Calculated properties

| formula | space group | theory | result | measured |
|---|---|---|---|---|
| Sr2La6Cu3IrO16 | C2/m | DFT-r2SCAN | calculated E_g (direct) 0.36 eV | - |
| KBiO(SO4) | P-1, No. 2 | DFT-HSE06 | calculated E_g (direct) 5.02 eV; calculated band gap with SOC 4.51 eV | - |
| LiTiPdGa | F-43m, No. 216 | DFT-HSE06 | calculated E_g (direct) 1.67 eV; calculated band gap with SOC 1.13 eV | - |
| KLaPaS4 | Imma | r2SCAN+rVV10 | calculated E_g (direct) 0.50 eV; calculated band gap with SOC 0.35 eV | - |
| ZnWO4 | P2/c | DFT-r2SCAN | calculated E_g (direct) 3.34 eV | - |
| SrCaZn2F8 | I-4, No. 82 | DFT-HSE06 | calculated E_g (direct) 7.59 eV; calculated band gap with SOC 7.59 eV | - |
| Ga(IO3)3 | P63 | DFT-HSE06 | calculated E_g (direct) 4.96 eV; calculated band gap with SOC 4.84 eV; calculated lowest direct energy gap with spin–orbit effects 4.89 eV | band gap 3.94 eV (powder, optical measurement), optical gap 3.94 eV (at an unstated temperature, by optical measurement) |
| Cu2HgSiSe2S2 | Fmm2, No. 42 | DFT-HSE06 | calculated E_g (direct) 1.32 eV; calculated band gap with SOC 1.30 eV; calculated lowest direct energy gap with spin–orbit effects 1.30 eV | - |
| elpasolite CABB | - | HSEsol | calculated E_g (direct) 3.14 eV | Cs2AgBiBr6 (Fm-3m): smallest direct gap 2.5 eV (film, optical absorption) |
| Be2(BO3)(OH) | C2, No. 5 | r2SCAN+rVV10 | calculated E_g (direct) 5.93 eV | - |
| CsTl2NpCl8 | P-1, No. 2 | DFT-HSE06 | calculated E_g (direct) 0.57 eV | - |
| RbPbCo2Br8 | R-3, No. 148 | DFT-HSE06 | calculated E_g (direct) 0.26 eV | - |
| LiTlPtO4 | Imma, No. 74 | DFT-HSE06 | calculated E_g (direct) 2.52 eV; calculated band gap with SOC 2.51 eV; calculated lowest direct energy gap with spin–orbit effects 2.51 eV | - |
| Li2Ca2IrO6 | C2/m, No. 12 | DFT-HSE06 | calculated E_g (direct) 2.35 eV | - |
| MgNiO2 | P4/mmm, No. 123 | GW (G0W0@r2SCAN) | calculated E_g (direct) 4.14 eV; calculated band gap with SOC 4.11 eV; quasiparticle renormalization factor Z at the VBM 0.66; QP weight at the CBM 0.66 | - |
| KInS2 | C2/c, No. 15 | r2SCAN0 | calculated E_g (direct) 4.25 eV | - |
| Eu2TeI2 | P-3m1, No. 164 | DFT-HSE06 | calculated E_g (direct) 2.15 eV | - |
| TaCl3 | C2/m | LAK | calculated E_g (direct) 0.75 eV | - |
| Cs2SrYbAs2 | P-4m2, No. 115 | DFT-HSE06 | calculated E_g (direct) 1.62 eV; calculated band gap with SOC 1.01 eV; calculated lowest direct energy gap with spin–orbit effects 1.05 eV | - |
| Lu2CuO4 | I4/mmm, No. 139 | r2SCAN+U | calculated E_g (direct) 1.57 eV | - |
| Cu3FeCmTi3O12 | R-3, No. 148 | DFT-HSE06 | calculated E_g (direct) 2.85 eV; calculated band gap with SOC 2.80 eV | - |
| RbCu2VTe4 | Ama2, No. 40 | DFT-HSE06 | calculated E_g (direct) 1.22 eV | - |
| La2PdN2 | I4/mmm, No. 139 | DFT-HSE06 | calculated E_g (direct) 0.65 eV; calculated band gap with SOC 0.63 eV | - |
| calcium disulphide | I4/mcm, No. 140 | DFT-HSE06 | calculated E_g (direct) 3.07 eV; calculated band gap with SOC 2.13 eV | - |